The ionization energy is 814 kJ/mol for Os, 593 kJ/mol for Gd, 684 kJ/mol for Mo and 403 kJ/mol for Rb.